Calculated properties

Q: What does optB88-vdW give for ordered W₀.₅Mo₀.₅Al (Pmmm)?
A: The minimum optical phonon frequency ω_min at the Γ point (imaginary modes negative) is -107.6 cm-1.

Q: What does HSE06 give for Li2PuBr6 (P-31c)?
A: The calculated bandgap is 2.20 eV.

Task: estimate the r2SCAN+rVV10 result for GaCs₆Sb₃ (P2₁/m).
Answer: zz component of the Ga electric-field-gradient tensor in its principal axis system 13.0 ×10²¹ V/m², electric field gradient asymmetry η at the gallium nucleus 0.14, magnitude of the Ga quadrupole coupling constant 53.6 MHz and highest NQR transition frequency for Ga 26.9 MHz

Q: What does r2SCAN+rVV10 give for Ta₂O₅-SiO₂-Al₂O₃-TiO₂ glass (molar ratio 39.6:31.3:9.7:19.4) (remark: a learned potential made the glass)?
A: The Cahill minimum lattice thermal conductivity at 300 K is 0.86 W m-1 K-1, the Cahill-Pohl lower limit to the thermal conductivity at high T is 0.94 W m-1 K-1, the longitudinal acoustic velocity is 4.50 km/s and the v_T is 2.53 km/s.

Q: What does r2SCAN give for GaYb (Pm3̄m)?
A: The maximum phonon frequency is 148 cm-1, the ⟨ω_ph⟩ is 98 cm-1, the Debye temperature Θ_D based on the mean phonon frequency ⟨ω⟩ is 188 K, the widest gap in the phonon density of states is 17 cm-1, the ZPVE is 18.2 meV atom⁻¹ and the heat capacity per unit mass at constant volume and 298 K is 0.201 J/(g K).

Q: What does r2SCAN give for cubic perovskite SrCsF₃?
A: The ε_∞ is 2.16, the lattice contribution to the static dielectric constant is 21.3, the optical refractive index is 1.47, the refractive index anisotropy (Δn) is 0.000, the below-gap reflectance is 0.036 and the electronic polarizability is 7.21 Å³ per formula unit.

Q: What does r2SCAN+U give for MnNiNd₂O₆ double perovskite?
A: The Nd-projected mean phonon frequency is 136 cm-1, the Ni-projected mean phonon frequency is 242 cm-1, the Mn-projected mean phonon frequency is 350 cm-1 and the O-projected mean phonon frequency is 421 cm-1.

Q: What does MACE-MPA-0 (machine-learned potential) give for rhombohedral perovskite AlLaO₃?
A: The atomic volume is 11.2 Å³ per atom.
When it is measured, the volume is 10.85 Å³/atom (diffraction).

Q: What does PBEsol+DMFT give for MnIn₃Cd₂S₈ (R3̄m)?
A: The calculated bandgap is 0.00 eV.

Task: estimate the r2SCAN+rVV10 result for Hf₃C₂O (C2/m).
Answer: E_form -1.73 eV/atom

Q: What does r2SCAN give for the (100) surface of CaCN2 (Pnma) (ending in N over C, from the bulk band edges)?
A: The surface ionization energy is 5.53 eV.

Q: What does HSE12 give for BaFe4O7 (P63/m) (+2.25% uniaxial strain along [1-100], other dimensions held) (remark: not the ground state)?
A: The magnetization M is 1.67 μ_B/atom.

Task: estimate the r2SCAN result for ScPd (Pnma).
Answer: bare conduction-electron plasma energy E_p 3.54 eV, minimum unscreened plasma energy over polarizations 2.89 eV, lowest volume plasmon energy E_p 11.03 eV, plasmonic quality factor −ε_1/ε_2 at 633 nm 0.28, solar-weighted absorptance of an optically thick sample 43 % and fraction of daylight transmitted by a 10-nm-thick film 36 %

Task: estimate the HSE06+D3 result for CsCuS6 (P-1).
Answer: calculated min. direct gap 2.10 eV
In experiments on it, the band gap is 2.2 eV.

Q: What does r2SCAN+U give for V₂O₂F₃ (Cc)?
A: The hull distance is 40 meV atom⁻¹ and the density ρ is 3.90 g cm⁻³.

Task: estimate the r2SCAN result for YbPtO3 (Cmcm).
Answer: N(E_F) including spin-orbit coupling 1.12 per eV per atom